Calculated properties

DFT (r2SCAN) gives W3B2 (Immm) a ΔE_hull of 110 meV per atom, an E_coh of 7.46 eV per atom, a N(E_F) of 0.36 per eV per atom, a bare Sommerfeld coefficient of 4.25 mJ/(mol K²), a mass density of 16.33 g/cm³ and an E_form (SOC) of -0.188 eV per atom.
DFT (r2SCAN) gives Cr5Si3B (P6_3/mcm, #193) a ΔE_hull of 35 meV per atom, an E_coh of 4.42 eV per atom, a N(E_F) of 0.58 per eV per atom, a bare Sommerfeld coefficient of 12.33 mJ/(mol K²) and a mass density of 5.93 g/cm³.
DFT (r2SCAN) gives BaAg6Sn4 (P-6m2, #187) a ΔE_hull of 88 meV per atom, an E_coh of 3.05 eV per atom, a N(E_F) of 0.42 per eV per atom, a bare Sommerfeld coefficient of 11.0 mJ/(mol K²), a mass density of 8.20 g/cm³ and an E_form (SOC) of -0.112 eV per atom.
DFT (r2SCAN) gives CrFe2Ir (I4/mmm) a ΔE_hull of 71 meV per atom, an E_coh of 5.07 eV per atom, a N(E_F) of 0.78 per eV per atom, a bare Sommerfeld coefficient of 7.36 mJ/(mol K²), a mass density of 11.35 g/cm³ and an E_form (SOC) of -0.078 eV per atom.
DFT (r2SCAN) predicts that Ce2Sc2Si2C (I4/mmm, #139) has a ΔE_hull of 0.0 meV per atom, an E_coh of 5.52 eV per atom, a N(E_F) of 0.36 per eV per atom, a bare Sommerfeld coefficient of 5.95 mJ/(mol K²) and a mass density of 4.69 g/cm³.
DFT (r2SCAN) gives Ti4Co3Ir (R-3m, #166) a ΔE_hull of 0.0 meV per atom, an E_coh of 5.58 eV per atom, a N(E_F) of 0.68 per eV per atom, a bare Sommerfeld coefficient of 12.80 mJ/(mol K²), a mass density of 8.43 g/cm³ and an E_form (SOC) of -0.580 eV per atom.
DFT (r2SCAN) gives SrCePd2Sn4 (Amm2, #38) a ΔE_hull of 5 meV per atom, an E_coh of 4.12 eV per atom, a N(E_F) of 0.38 per eV per atom, a bare Sommerfeld coefficient of 7.20 mJ/(mol K²), a mass density of 7.42 g/cm³ and an E_form (SOC) of -0.741 eV per atom.
r²SCAN+rVV10 gives Pt2SbTe2 (P6_3/mmc, #194) a ΔE_hull of 31 meV per atom, an E_coh of 4.42 eV per atom, a N(E_F) of 0.34 per eV per atom, a bare Sommerfeld coefficient of 3.95 mJ/(mol K²), a mass density of 10.99 g/cm³ and an E_form (SOC) of -0.384 eV per atom.
DFT (r2SCAN) predicts that ZrMoSi (I4/mmm, #139) has a ΔE_hull of 86 meV per atom, an E_coh of 6.01 eV per atom, a N(E_F) of 0.47 per eV per atom, a bare Sommerfeld coefficient of 3.33 mJ/(mol K²) and a mass density of 6.94 g/cm³.
DFT (r2SCAN) gives Mg3Ir3Si8 (F-43m, #216) a ΔE_hull of 3 meV per atom, an E_coh of 5.04 eV per atom, a N(E_F) of 0.41 per eV per atom, a bare Sommerfeld coefficient of 13.4 mJ/(mol K²), a mass density of 6.39 g/cm³ and an E_form (SOC) of -0.479 eV per atom.
DFT (r2SCAN) gives Ca2Au3Ga4Sn (P-4m2) a ΔE_hull of 24 meV per atom, an E_coh of 3.45 eV per atom, a N(E_F) of 0.34 per eV per atom, a bare Sommerfeld coefficient of 8.0 mJ/(mol K²), a mass density of 8.50 g/cm³ and an E_form (SOC) of -0.566 eV per atom.
DFT (r2SCAN) predicts that KPtF6 (R-3) has a ΔE_hull of 0.0 meV per atom, an E_coh of 3.41 eV per atom, a N(E_F) of 0.76 per eV per atom, a bare Sommerfeld coefficient of 14.32 mJ/(mol K²), a mass density of 5.03 g/cm³ and an E_form (SOC) of -1.977 eV per atom.
DFT (r2SCAN) gives Ti2PdAl8 (P4/mmm, #123) a ΔE_hull of 59 meV per atom, an E_coh of 4.28 eV per atom, a N(E_F) of 0.52 per eV per atom, a bare Sommerfeld coefficient of 13.5 mJ/(mol K²) and a mass density of 3.95 g/cm³.
DFT (r2SCAN) predicts that cubic BaOsO3 has a ΔE_hull of 96 meV per atom, an E_coh of 5.64 eV per atom, a N(E_F) of 0.20 per eV per atom, a bare Sommerfeld coefficient of 2.40 mJ/(mol K²), a mass density of 9.55 g/cm³ and an E_form (SOC) of -1.917 eV per atom. As measured, it has a Sommerfeld coefficient of 16.8 mJ/(mol K²) (from the heat capacity, on a polycrystal).
DFT (r2SCAN) gives Rb3Pd2O6 (R-3, #148) a ΔE_hull of 0.0 meV per atom, an E_coh of 3.50 eV per atom, a N(E_F) of 0.26 per eV per atom, a bare Sommerfeld coefficient of 6.6 mJ/(mol K²) and a mass density of 4.79 g/cm³.
DFT (r2SCAN) predicts that Ti2PdCu3Al2 (P-4m2, #115) has a ΔE_hull of 0.0 meV per atom, an E_coh of 4.50 eV per atom, a N(E_F) of 0.30 per eV per atom, a bare Sommerfeld coefficient of 5.68 mJ/(mol K²) and a mass density of 6.72 g/cm³.